Calculated properties

We ran EAM (force field) on monoclinic Zr₂CoNi (P2₁/m) (-0.5% biaxial strain in the (001) plane) (remark: doubtful: it relaxed to a cell whose proportions differ from the given one's by over 8%) and found that its lowest optical-branch frequency at the BZ center (negative for an imaginary mode) is 48.58 cm⁻¹.

We ran r2SCAN meta-GGA on NbCoNiAl (F-43m) (at 4.5 GPa) and found that its lowest optical-branch frequency at the BZ center (negative for an imaginary mode) is 185.1 cm⁻¹.

When Y2MgPdO5 (Pc) is calculated with r2SCAN meta-GGA, the theoretical density is 5.35 g cm⁻³, the signed distance to the hull of all other phases (positive above) is 85 meV per atom and the crystal binding energy relative to isolated atoms is 6.00 eV/atom.

We ran r2SCAN meta-GGA on monoclinic La₂Rh₂Cu (C2/c) and found that its lightness in the CIE L*a*b* color space is 77, its color coordinate a* is 0.00, its CIELAB b* (+ yellow, − blue) is 0.00 and its chroma C* is 0.00.

We ran r2SCAN meta-GGA on La3RhIr (C2/m) and found that its electric field gradient (EFG) Vzz at rhodium nuclei is -6.09 ×10²¹ V/m² and its rhodium electric field gradient (EFG) asymmetry parameter is 0.79.

We ran a Pourbaix diagram (r2SCAN, with tabulated energies of ions and oxides) on foordite (tin niobate) (pH: 7) and found that its Gibbs free energy relative to the stable Pourbaix phases at 1.23 V and pH 7 is 0.22 eV/atom, its fraction of atoms, not counting oxygen and hydrogen, that pass into solution or the gas phase at pH 7 and a potential of 1.23 V is 0.00 % and its V(O-containing solid products)/V(parent) at pH 7, E = 1.23 V is 1.0.

When the point defect Se_Sb (site 1 of 2) in triclinic ordered InP₀.₇₅Sb₀.₂₅ (P1) (1 in 4) is calculated with mBEEF (remark: doubtful: it includes the strain energy of another functional's geometry), the substitutional energy is -0.28 eV.

We ran HSE06 hybrid DFT on La on Sr's site in SrY2O4 (Cmcm) and found that its (+/0) thermodynamic transition level above the valence band edge is 4.67 eV and its donor ionization energy (+/0) is 0.03 eV.